First-principles data

Formula; Symmetry; Case; Theory; Remark; Highest-frequency Γ mode without LO–TO splitting [cm^-1]; experiment
Ag2 F5 Pd1; C2/c, monoclinic; -; r2SCAN; without LO-TO splitting; 531; -
Cd1 Pb3 S4; C2/m, monoclinic; -; PET-OMAD-S (machine-learned potential); without LO-TO splitting; 244; -
Ga1 Hf2 Mn3; R-3m, rhombohedral; under biaxial strain of +1% in the (0001) plane, other dimensions fixed; HSE06; without LO-TO splitting; 324; -
Fe1 Nb1 Ti2 V2; C2/m, monoclinic; -3% equibiaxial strain in (100); PET-OMat-S (machine-learned potential); without LO-TO splitting; 396; -
AgCuTeO; P4/nmm; -; MACE-MPA-0 (machine-learned potential); without LO-TO splitting; 544; -
famatinite (Cu3SbS4); -; +0.8% equibiaxial strain in (100); PET-MAD-S 1.6 (machine-learned potential); without LO-TO splitting; 314; Cu3SbS4 (I-42m): highest zone-centre phonon = 340 cm⁻¹ (nanostructure, micro-Raman)
RbCl; P63/mmc; -; r2SCAN; without LO-TO splitting; 161; RbCl (Fm-3m): highest zone-centre phonon = 118 cm⁻¹ (film, far-infrared transmission)
BiNbO4; Cc; -; r2SCANh; without LO-TO splitting; 893; BiNbO4 (Pnna): highest zone-centre phonon = 894 cm⁻¹ (powder, Raman scattering at room temperature)
Mo2Co5NiAl4; I4/mmm; -; EAM (force field); "doubtful: it relaxed to a cell whose proportions differ from the given one's by over 8%; without LO-TO splitting"; 306; -
Ge1 K1 Nd1 S4; P21, monoclinic; -; r2SCAN+rVV10; without LO-TO splitting; 423; -
Al1 Co1 Hf1 Ru1; F-43m, cubic; -; MACE-MPA-0 (machine-learned potential); without LO-TO splitting; 293; -
monoclinic Ag2CO3; -; -0.75% equibiaxial strain in (010); r2SCAN; without LO-TO splitting; 1516; -
Ag1 La1 Mg2; F-43m, cubic; -; PBEsol; without LO-TO splitting; 222; -
Ag2Zn2TeO6; C2/m; -; r2SCAN; without LO-TO splitting; 667; -
LiEuAsS3; P21/c; -; PBEsol+U; without LO-TO splitting; 391; -
Al1 Mg2 Na1 S4; I-42m, tetragonal; -1.2% equibiaxial strain in (100); PBEsol; without LO-TO splitting; 445; -
Si1 Te2; Ibam, orthorhombic; -1.5% equibiaxial strain in (001); vdW-DF-cx; without LO-TO splitting; 390; -
BiSbTe2Br2; Pm; -; rVV10; without LO-TO splitting; 167; -
Ge1 O2; I4/m, tetragonal; -; HSE06; without LO-TO splitting; 848; Ge1 O2 (rutile-type, P42/mnm): highest zone-centre phonon = 873 cm⁻¹ (300 K, micro-Raman spectroscopy)
Ba2MgZrSe5; Cmc21; -; r2SCAN+rVV10; without LO-TO splitting; 358; -
Mg1 O3 Zn2; Cmc21, orthorhombic; -; PBEsol; without LO-TO splitting; 586; -
Ag1 Ir7; P4/mmm, tetragonal; -; r2SCAN; without LO-TO splitting; 204; -
Fe6 Ga1 Si1; P4/mmm, tetragonal; -; r2SCAN; without LO-TO splitting; 343; -
Ca6 Co3 O12 Sc1; C2, monoclinic; -; r2SCAN+U; without LO-TO splitting; 653; -